Calculated properties

Compound	Space group	System	Theory	Result	experiment
AuCu2Ti2	P4/mbm	-	r2SCAN	states at Fermi level with spin-orbit coupling 0.98 per eV per atom	-
Sb3O4Cl	P2/c	at 300 K	r2SCAN	frequency below which heat is carried (50%) 43 cm-1; frequency below which heat is carried (90%) 287 cm-1	-
AlGa6Ag2	R3	-	r2SCAN	field gradient Vzz (Al) -0.66 ×10²¹ V/m²; field gradient's asymmetry (Al) 0.00; quadrupole coupling size (Al) 2.35 MHz; highest NQR line (Al) 0.705 MHz	-
Sr2MnCrN4	Pmmn	-	HSE06	calculated band gap 1.54 eV	-
SbTeCl	P63mc	-	r2SCAN shifted to the HSE06 gap + spin-orbit coupling	refractive index at long wavelengths 3.21; electronic permittivity 10.3; refractive index at 589 nm 4.02; birefringence at long wavelengths 0.411; birefringence at 589 nm 0.911; onset of direct absorption at 1 per μm 1.45 eV	-
Cu5GeP	P4/mmm	-	r2SCAN	plasma frequency 6.03 eV; rms Fermi velocity 8.36 ×10⁵ m/s; resistivity times mean free path 11.6 ×10⁻¹⁶ Ω m²; lowest plasma frequency 5.55 eV; highest plasma frequency 6.25 eV; resistivity times mean free path along best axis 11.0 ×10⁻¹⁶ Ω m²	-
NbZr5N6	P4/mmm	-	PBEsol	volume 11.6 Å³/atom	-
PdMgAs	F-43m	-	PBEsol	density 6.26 g/cm³; energy above competing phases 54 meV/atom; states at Fermi level 0.44 per eV per atom	-
In6Pd4La	P-6m2	-	r2SCAN	reflectance (450 nm) 53 %; reflectance (550 nm) 60 %; reflectance (633 nm) 66 %; reflectance (650 nm) 67 %	-
ZnC2O4N4H6	Pc	holes	r2SCAN + spin-orbit coupling	Seebeck coefficient at 900 K (doping 1e+18 per cm³) 811 μV/K; Seebeck coefficient at 900 K (doping 1e+19 per cm³) 612 μV/K; Seebeck coefficient at 900 K (doping 1e+20 per cm³) 414 μV/K; Seebeck coefficient at 900 K (doping 1e+21 per cm³) 214 μV/K	-
KLiFeCl4	P21	-	r2SCAN+U+rVV10	magnetic moment 0.00 μB/atom	-
Ca3Ni2P3	Cmcm	-	r2SCAN	shear modulus 52.5 GPa; Young's modulus 129 GPa; Poisson ratio 0.23; density 3.71 g/cm³; hydrostatic bulk modulus 79.2 GPa; universal anisotropy index 0.18	-
YSc3Cu4	P4/mmm	-	r2SCAN	interband ε2 (3 eV) 7.2; interband ε2 (5 eV) 7.6	-
Eu2SiSe4	P21/m	-	r2SCAN+rVV10	formation energy -1.56 eV/atom	-
zinc-blende BP	F-43m	+1% uniaxial strain along [110]	r2SCAN+D3(BJ)-ATM	lowest optical phonon at the zone centre (negative if imaginary) 813.1 cm⁻¹; mean electronic relative permittivity 8.743; long-wavelength refractive index (mean over directions) 2.957	unstrained BP (F-43m): refractive index = 2.98 (single crystal, Brewster angle at 778 nm); unstrained BP (zinc-blende, F-43m): electronic permittivity = 8.2
Be3N2	Ia-3	-	r2SCAN	shear modulus 201 GPa; Young's modulus 465 GPa	-
Ca3NSb	P63/mmc	antimony-site tin, 1 in 6	HSE06	calculated widest gap near the Fermi level 0.950 eV; calculated gap between filled and empty levels 0.000 eV	-
ordered ZnTe0.8Se0.2	P3m1	-	r2SCAN+rVV10	gap slope with pressure 25.1 meV/GPa; calculated gap slope with log volume -1.36 eV; calculated least direct gap slope with log volume -1.36 eV; hydrostatic bulk modulus 54.2 GPa	-
PdLaGe	P-6m2	-	r2SCAN	width of hyperbolic range 0.00 eV; mean interband ε2 from 800 to 2500 nm 28	-
Zn6CaSr2	P6/mmm	-	r2SCAN	unscreened plasma energy of free electrons 5.81 eV; least unscreened plasma energy over polarisations 5.49 eV; lowest plasmon 10.63 eV; plasmonic quality −ε1/ε2 at 633 nm 2.1; sunlight absorbed by an opaque piece 25 %; daylight through a 10 nm film 51 %	-
IrNiTe6	R-3	-	r2SCAN	mean Bader charge (Ni) 0.07 e; mean Bader charge (Ir) -0.43 e; mean Bader charge (Te) 0.06 e	-
3C-SiC	F-43m	-	RPBE	electronic permittivity 7.03	electronic permittivity = 6.52
Au5IrMg6	Cmmm	-	r2SCAN	plasma frequency 6.73 eV; rms Fermi velocity 9.72 ×10⁵ m/s; resistivity times mean free path 11.0 ×10⁻¹⁶ Ω m²; lowest plasma frequency 6.23 eV; highest plasma frequency 7.01 eV; resistivity times mean free path along best axis 10.3 ×10⁻¹⁶ Ω m²	-
CsRhSe2O8	P-3	-	r2SCAN	calculated least direct gap 2.24 eV	-